Tables give the first ionization energy of helium (He) as 2372 kJ/mol. The first ionization energy of terbium (Tb) is 566 kJ/mol. Tables give the first ionization energy of molybdenum (Mo) as 684 kJ/mol. The measured first ionization energy of Cf is 606 kJ/mol. Sodium (Na) has a first ionization energy of 496 kJ/mol. What is the first ionization energy of holmium (Ho)? It is 581 kJ/mol.